First-principles data

r2SCAN+rVV10 run on Eu3P2O8 (No. 166) finished: computed band-gap energy = 0.82 eV
DFT (PBE) run on spinel In2CdO4 finished: average volume per atom = 14.4 Å3/atom; vs lab value: volume = 13.75 Å³/atom (diffraction)
r2SCAN+rVV10 run on Bi2Sb2Te3 (No. 166) finished: magnetic moment = 0.00 μ_B/atom
PBE+D3(BJ) run on Sn2GeSe6 (No. 12), ultrathin sheet, number of layers: 2 finished: cleavage energy = 0.38 J m-2
DFT (PBEsol) run on NaCl-type MgSe finished: GH = 44.79 GPa, polycrystalline Young's modulus (Hill) = 109.4 GPa, c11 = 128.5 GPa, c12 = 33.74 GPa, c44 = 43.13 GPa
PET-OMAD-S (machine-learned potential) run on NaYSe2 (R-3m), -0.8% biaxial strain in the (0001) plane finished: total energy per atom referenced to zero strain = 0.959 meV per atom, mean in-plane stress σ∥ (positive = tensile) = -0.766 GPa
DFT (PBE) run on wurtzite ZnS (No. 186) finished: computed smallest direct gap = 2.272 eV; vs lab value: band gap = 3.91 eV (2H, 2 K, gap at Gamma)
r2SCAN+rVV10 run on CrMnTe2 (No. 164) finished: average volume per atom = 23.6 Å3/atom
r2SCAN+rVV10 run on Zr2BaS3 (No. 164) finished: fraction of incident solar radiation absorbed by a flat surface = 40 %, localized surface plasmon resonance quality factor −ε1/ε2 at 633 nm = 0.68, reflectance at 633 nm = 65 %, daylight transmittance at a film thickness of 10 nm = 45 %, variation of reflectance R with polarisation at 633 nm = 4 points, second-highest principal plasma energy divided by the highest = 1
optB88-vdW run on GeSi13 (No. 160), (0001)-plane biaxial strain: -2% finished: harmonic mean of the directional hole effective masses = 0.241 m0
r2SCAN+rVV10 run on Au3CuS2 (No. 166) finished: density ρ = 8.67 g cm⁻³, formation energy with respect to competing phases = 78 meV per atom, E_coh = 3.67 eV atom⁻¹
r2SCAN meta-GGA run on HfCaF6 (No. 63) finished: magnetic moment = 0.00 μ_B/atom
r2SCAN meta-GGA run on IrSc2H2 (No. 139) finished: intrinsic resistivity at 300 K = 12.0 μΩ·cm
DFT (PBEsol) run on ordered Sc0.5Al0.5N (No. 156), (0001)-plane biaxial strain: +0.8% finished: c33 = 147.0 GPa, c44 = 81.61 GPa, total energy per atom referenced to zero strain = 0.870 meV per atom, mean in-plane stress σ∥ (positive = tensile) = 1.387 GPa, Poisson's ratio (Voigt–Reuss–Hill average) = 0.330, aggregate compressional wave velocity VP = 8.281 km s⁻¹
r2SCAN+U run on FeNi2LiO4 (No. 119) finished: magnetic moment = 0.00 μ_B/atom
r2SCAN meta-GGA run on Co4KSe4 (No. 65) finished: average volume per atom = 22.9 Å3/atom
DFT (PBE) run on NbTa5C3 (No. 8) finished: ΔEf = -0.60 eV atom⁻¹
DFT (PBE) run on Co2LaAs2 (No. 139) finished: density ρ = 7.74 g cm⁻³, formation energy with respect to competing phases = -6 meV per atom, E_coh = 4.79 eV atom⁻¹, DOS(EF) = 0.59 per eV per atom
PET-OMat-S (machine-learned potential) run on AlCu2Ag (No. 187) (remark: doubtful: the cell is unstable against strain in DFT) finished: c11 = 79.97 GPa, c12 = 104.0 GPa, c13 = 75.13 GPa, c33 = 138.3 GPa, c44 = 31.24 GPa
r2SCAN meta-GGA run on Ta2VB4C (R-3m) finished: density ρ = 10.68 g cm⁻³, formation energy with respect to competing phases = 20 meV per atom, E_coh = 7.34 eV atom⁻¹, DOS(EF) = 0.23 per eV per atom
vdW-DF-C09 run on Zn2HgTe3 (No. 119) finished: harmonic mean of the directional hole effective masses = 0.091 m0
r2SCAN meta-GGA run on Li3H2F (No. 63) finished: magnetic moment = 0.00 μ_B/atom
r2SCAN meta-GGA run on AlLiO2 (No. 194) finished: ΔEf = -2.92 eV atom⁻¹; vs lab value: AlLiO2 (phase not stated): formation enthalpy = -284.5 kcal/mol
r2SCAN meta-GGA run on GaNiMn (No. 129) finished: density ρ = 7.29 g cm⁻³, formation energy with respect to competing phases = 108 meV per atom, E_coh = 3.83 eV atom⁻¹, DOS(EF) = 0.37 per eV per atom